According to PET-OMAD, anharmonic (SCPH) (on a structure that the potential relaxed and DFT didn't), AgPbI3 in R3c (temperature: 300) has a lowest static frequency in the superlattice at 300 K by SCPH in a learned potential of 11 cm⁻¹, a static frequency of the softest mode that doubles the cell at 300 K by SCPH in a learned potential of 16 cm⁻¹, a static frequency of the lowest optical mode at Γ, if it's polar, at 300 K by SCPH in a learned potential of 20 cm⁻¹, an anharmonicity σ at 300 K by SCPH in a learned potential of 0.51, a vibrational free energy at 300 K by SCPH in a learned potential of -105.2 meV per atom and a temperature from which it is stable by SCPH in a learned potential of 0.0 K. According to r²SCAN+rVV10, ScBiPo3 in C2/m has a density of 8.37 g/cm³, an energy above competing phases of 39 meV/atom and a cohesive energy of 3.42 eV/atom. According to r²SCAN+rVV10, Tl3Bi2I9 in P-3m1 has a density of 5.76 g/cm³, an energy above competing phases of 97 meV/atom and a cohesive energy of 2.32 eV/atom. According to GGA-PBEsol, LiZnP (lithium zinc phosphide) in F-43m, no. 216 (-1.5% uniaxial deformation along [111]) has a lowest optical phonon at the zone centre (negative if imaginary) of 236.4 cm⁻¹, a mean lattice thermal conductivity at 300 K of 10.35 W/(m K), a lattice thermal conductivity across the c axis at 300 K of 10.07 W/(m K), a lattice thermal conductivity along the c axis at 300 K of 10.92 W/(m K) and a mean lattice thermal conductivity at 300 K with a single isotope of each element of 10.58 W/(m K). According to r²SCAN, N2 Si1 W1 in P3m1, no. 156 (constrained to the WAlN2 lattice) has a density of states within about 0.2 eV of the Fermi level of 0.097 states/eV per atom. At the self-consistent phonons (a learned potential corrected by r²SCAN, on DFT's structure as the potential relaxed it when warm) level, As4 Ba3 Cu1 Ta1 in Pmc2_1, no. 26 (temperature: 300) shows a lowest static frequency in the superlattice at 300 K by SCPH in a potential corrected to r2SCAN of 0 cm⁻¹, a static frequency of the softest mode that doubles the cell at 300 K by SCPH in a potential corrected to r2SCAN of 0 cm⁻¹, a static frequency of the lowest optical mode at Γ at 300 K by SCPH in a potential corrected to r2SCAN of 4 cm⁻¹, a static frequency of the lowest optical mode at Γ, if it's polar, at 300 K by SCPH in a potential corrected to r2SCAN of 4 cm⁻¹, an anharmonicity σ at 300 K by SCPH in a potential corrected to r2SCAN of 0.24 and a vibrational free energy at 300 K by SCPH in a potential corrected to r2SCAN of -54.5 meV per atom. According to GGA-PBE, La1 Rh1 in Fm-3m, no. 225 has a volume of 25.1 Å³ per atom. According to r²SCAN, pyrochlore thulium stannate has a density of 8.37 g/cm³ and an energy above competing phases of -32 meV/atom. At the PET-OMAD-S (machine-learned potential) level, VFe2In in Fm-3m shows a shear modulus (Hill average) of 78.51 GPa, a Young's modulus (Hill average) of 209.6 GPa, an elastic constant C11 of 305.0 GPa, an elastic constant C12 of 165.3 GPa, an elastic constant C44 of 84.88 GPa and a Poisson's ratio (Hill average) of 0.335. At the r²SCAN+rVV10 level, nantokite (cuprous chloride) shows a largest coupling of a longitudinal thickness vibration of 6.5 %, a largest longitudinal piezoelectric strain coefficient of 25.5 pC/N, a largest longitudinal piezoelectric stress coefficient of 0.56 C/m², a largest longitudinal piezoelectric voltage coefficient of 318.9 mV m/N, a hydrostatic piezoelectric coefficient of 0.0 pC/N and a largest piezoelectric shear coefficient of 44.1 pC/N. According to r²SCAN+rVV10, H2 Li2 Na1 P1 in P2_1/m, no. 11 has a formation energy of -0.44 eV per atom. According to bond-order (force field), wurtzite zinc telluride in P6_3mc, no. 186 has an energy relative to the zinc blende structure of 0.27 meV/atom. According to r²SCAN, MnAsO4 in C2/c has a volume of 11.8 Å³ per atom. In experiments on MnAsO4 (P21/c), the volume is 11.89 Å³/atom (293 K, diffraction). At the r²SCAN level, LaBO3 (lanthanum borate) in R-3c, no. 167 shows a density of 4.69 g/cm³ and a cohesive energy of 7.00 eV/atom. As measured, LaBO3 (high-temperature monoclinic, P21/m) has a density of 5.12 g/cm³ (X-ray density). According to GGA-PBE, C2 Si1 Ti1 in P3m1, no. 156 (+2% [1-100] uniaxial strain, lateral dimensions fixed) has an energy relative to the unstrained cell of 4.731 meV/atom and a uniaxial stress, positive in tension of 6.251 GPa. According to HSE, K1 La2 Nb1 O6 in C2/m, no. 12 has a magnetic moment of 0.00 μB per atom.